Simulation summary

Crystal	Space group	System	Functional	Remark	Result	lab value
SrB2S4	P21/c	interstitial Sr	HSE	further charges may be stable	(+2/+1) defect level above the top of the valence band 2.53 eV; (+2/+1) defect level below the bottom of the conduction band 1.29 eV; (+1/0) defect level above the top of the valence band 3.32 eV; (+1/0) defect level below the bottom of the conduction band 0.51 eV	-
TiAg₂SeTe₂	Cmc2₁	on the lattice of Ag2SnSeTe2	r²SCAN	-	mean nearest-neighbour distance 2.643 angstrom; mean distance d_avg of the 4 nearest atoms from the Ti site 2.556 angstrom	-
Al₃Ni₂La	Cmcm	-	r²SCAN	-	C44 68.8 GPa; C55 67.7 GPa; C66 51.9 GPa	-
Au₃Pt₂Ca₈	Cmmm	-	r²SCAN	-	modulus of elasticity in shear 15.8 GPa; Young modulus 42.3 GPa; negative ratio of transverse to axial strain 0.34; density ρ 6.11 g cm⁻³; inverse volume compressibility 44.8 GPa; universal anisotropy factor A_U 1.6	-
Be2Si2BiSb3	C2	-	GGA-PBEsol	-	E_f 0.15 eV/atom	-
cubic zinc peroxide	-	-	r2SCAN+rVV10	-	incompressibility 170 GPa	ZnO2 (Pa-3): bulk modulus 174 GPa (nanostructure, compression to 36 GPa at room temperature)
Ga₂EuSi₂O₈	P3̄	-	r²SCAN	-	calculated energy band gap 0.00 eV	-
CdBeO₂	I4̄2d	-2% uniaxial strain along [100]	GGA-PBEsol	-	calculated energy band gap 1.36 eV	-
Al₂ZrGe₂	Cmcm	-	r²SCAN	-	CIELAB lightness L* 82; a* coordinate in CIELAB color space 0.00; CIELAB yellow-blue coordinate b* -2; CIELAB chroma 2	-
LiGd2SiB3O10	P21	-	an estimate of Ce³⁺'s light (r2SCAN+U ΔSCF and a learned potential's force constants, scaled to measurement)	-	estimated Ce³⁺ 5d→4f emission energy 3.24 eV	-
VZnAl2	I-4m2	-	r²SCAN	-	CIELAB lightness L* 75; a* coordinate in CIELAB color space -1; CIELAB yellow-blue coordinate b* 1; CIELAB chroma 2	-
Au₂IrSc	P4/mmm	-	r²SCAN	-	C11 261 GPa; C12 137 GPa; C13 147 GPa; C33 250 GPa; C44 101 GPa; C66 43.9 GPa	-
SnFe₄Ti (111) surface	F4̄3m	outermost layer 3 Fe, subsurface Ti	r²SCAN	-	work function φ 4.32 eV	-
CuMgInTe3	Cm	(010) surface	r²SCAN	-	surface ionization potential (IP) 5.06 eV	-
FeYTlCl₆	C2	-	r2SCAN+U+rVV10 shifted to the HSE06 gap	-	principal refractive index at 589 nm (41° from a) 1.84; refractive index at 589 nm for light polarized along b 1.85; refractive index n for 589 nm light polarised at 41° to the c axis 1.86	-
AgCdPS4	I-4	-	TPSS	-	hole effective mass (harmonic mean over directions) 0.804 m₀	-
Sn₆Sc₅Y₅	Amm2	-	r²SCAN	-	incompressibility 71 GPa	-
K2HfCl8	C2/m	-	r2SCAN+rVV10	-	m_e* 2.90 m₀	-
Mg56SnSi7N48	F222	-	r²SCAN	-	E_f -0.92 eV/atom	-
CuScSnTe2Se	Cmcm	-	r²SCAN	-	m_e* 0.66 m₀	-
Al₃RuNb₂	P6₃/mmc	-	r²SCAN	-	wavelength of the dip in R(λ) 500 nm; reflectance at the dip minimum 50 %	-
IrV₅	Cmmm	-	r²SCAN	-	wavelength of the dip in R(λ) 490 nm; reflectance at the dip minimum 54 %	-
Ca3Cu4Zn4	I-43m	-	r²SCAN	-	Drude plasma frequency 3.5 eV; Fermi-surface rms of the electron group velocity 0.53 ×10⁶ m/s; spin-summed density of states at the Fermi energy 0.32 per eV per atom; electron–phonon mass-enhancement parameter λ 0.24; electron-phonon coupling parameter for transport 0.25; phonon energy at which the cumulative transport electron-phonon coupling reaches half its total 13 meV	-
ZnBeSi₂P₄	I4̄	Zn-site Al (Al_Zn), in the growth that favours it most	r2SCAN with HSE06 band edges	-	formation energy ΔE_f with the Fermi level at the center of the bandgap -0.07 eV	-
CaNiSnO(PO4)2	Pnma	-	r2SCAN+U	-	energy above the ground-state hull 30 meV atom⁻¹; density ρ 3.99 g cm⁻³; formation energy E_f calculated with spin–orbit coupling (SOC) -2.438 eV/atom	-
Au₂RhSc	I4̄m2	-	r²SCAN	-	EFG V_zz (Sc) -1.57 ×10²¹ V/m²; EFG asymmetry parameter η at the Sc site 0.00; Sc quadrupolar coupling constant C_Q (absolute value) 8.34 MHz; highest pure quadrupole resonance frequency of scandium 1.79 MHz; EFG V_zz (Rh) 6.75 ×10²¹ V/m²; EFG asymmetry parameter η at the Rh site 0.00	-
Y2NiPtC	P4/mmm	-	r²SCAN	-	E_f -0.74 eV/atom	-
Al₅Ga₆Ag	C2/m	-	r²SCAN	-	atomic volume 17.3 Å³ per atom	-
ordered Na₁.₅Li₀.₅RuO₃	C2/m	-	r²SCAN	-	minimum ruthenium–oxygen bond distance d_min 1.99 angstrom; minimum lithium–oxygen bond distance d_min 2.15 angstrom; minimum sodium–oxygen bond distance d_min 2.29 angstrom	-
CoBiSeO₆	P3̄1c	at 300 K	r2SCAN+U	-	frequency below which phonons contribute 50% of κ_L in 100 nm grains 121 cm^-1; frequency below which phonons contribute 90% of κ_L in 100 nm grains 361 cm^-1	-
Sn₂CaSb₂	Cmcm	-	r2SCAN+rVV10	-	Im ε_inter at ħω = 3 eV 14; Im ε_inter at ħω = 5 eV 4.2	-
TaRb₂CsPo₄	I4̄2m	-	r2SCAN+rVV10	-	EFG V_zz (Cs) -8.62 ×10²¹ V/m²; EFG asymmetry parameter η at the Cs site 0.00; Cs quadrupolar coupling constant C_Q (absolute value) 0.715 MHz; highest pure quadrupole resonance frequency of cesium 0.153 MHz; EFG V_zz (Rb) -4.93 ×10²¹ V/m²; EFG asymmetry parameter η at the Rb site 0.21	-